tetragonal ordered CuIn₀.₅Al₀.₅Te₂ (No. 82) | r2SCAN+rVV10 | highest phonon frequency: 315 cm-1 | highest longitudinal phonon frequency at gamma: 313 cm-1 | mean phonon frequency: 139 cm-1 | Debye temperature of the mean phonon frequency: 266 K | widest phonon gap: 102 cm-1 | zero point energy: 25.8 meV/atom
monoclinic FeV₃O₈ (No. 8) | r2SCAN+U | highest phonon frequency: 987 cm-1 | highest longitudinal phonon frequency at gamma: 982 cm-1 | mean phonon frequency: 395 cm-1 | Debye temperature of the mean phonon frequency: 758 K | widest phonon gap: 59 cm-1 | zero point energy: 73.5 meV/atom
Ti6Ga2O (Fm-3m) | r2SCAN (remark: may be too low, without LO-TO splitting) | highest phonon frequency: 506 cm-1
monoclinic LaAgSnSe₃ (No. 11) | r2SCAN+rVV10 | highest phonon frequency: 190 cm-1 | highest longitudinal phonon frequency at gamma: 190 cm-1 | mean phonon frequency: 105 cm-1 | Debye temperature of the mean phonon frequency: 201 K | widest phonon gap: 0 cm-1 | zero point energy: 19.5 meV/atom
orthorhombic potassium strontium orthovanadate (No. 19) | r2SCAN | highest phonon frequency: 918 cm-1 | highest longitudinal phonon frequency at gamma: 918 cm-1 | mean phonon frequency: 330 cm-1 | Debye temperature of the mean phonon frequency: 633 K | widest phonon gap: 379 cm-1 | zero point energy: 61.3 meV/atom
vacancy-ordered double perovskite Cs2SnCl6 (Fm-3m) | r2SCAN+rVV10 | highest phonon frequency: 323 cm-1 | highest longitudinal phonon frequency at gamma: 322 cm-1 | mean phonon frequency: 141 cm-1 | Debye temperature of the mean phonon frequency: 270 K | widest phonon gap: 51 cm-1 | zero point energy: 26.2 meV/atom
cubic Cu₃SbSe₄ (No. 215) | r2SCAN | highest phonon frequency: 212 cm-1 | mean phonon frequency: 134 cm-1 | Debye temperature of the mean phonon frequency: 257 K | widest phonon gap: 0 cm-1 | zero point energy: 25.0 meV/atom | isochoric specific heat at 298 K: 0.305 J/(g K) [experimental value: Cu3SbSe4 (I-42m): Debye temperature 238 K (polycrystal, 96.6% dense, from elastic constants, from sound velocities measured at room temperature)]
Ca2ZnMoO6 (P21/c) | r2SCAN | highest phonon frequency: 788 cm-1 | mean phonon frequency: 333 cm-1 | Debye temperature of the mean phonon frequency: 639 K | widest phonon gap: 73 cm-1 | zero point energy: 61.9 meV/atom | isochoric specific heat at 298 K: 0.584 J/(g K)
tetragonal NaPb₂AcSe₄ (No. 139) | r2SCAN+rVV10 | highest phonon frequency: 187 cm-1 | highest longitudinal phonon frequency at gamma: 185 cm-1 | mean phonon frequency: 96 cm-1 | Debye temperature of the mean phonon frequency: 185 K | widest phonon gap: 0 cm-1 | zero point energy: 17.9 meV/atom
SrNH (Pnma) | r2SCAN | highest phonon frequency: 3324 cm-1 | mean phonon frequency: 638 cm-1 | Debye temperature of the mean phonon frequency: 1223 K | widest phonon gap: 2509 cm-1 | zero point energy: 118.6 meV/atom | isochoric specific heat at 298 K: 0.525 J/(g K)
monoclinic Ag₃PtF₇ (No. 8) | r2SCAN | highest phonon frequency: 591 cm-1 | highest longitudinal phonon frequency at gamma: 588 cm-1 | mean phonon frequency: 226 cm-1 | Debye temperature of the mean phonon frequency: 433 K | widest phonon gap: 153 cm-1 | zero point energy: 41.9 meV/atom
tetragonal Cs₂Ag₂TiS₄ (No. 132) | r2SCAN+rVV10 | highest phonon frequency: 431 cm-1 | mean phonon frequency: 165 cm-1 | Debye temperature of the mean phonon frequency: 317 K | widest phonon gap: 92 cm-1 | zero point energy: 30.8 meV/atom | isochoric specific heat at 298 K: 0.317 J/(g K)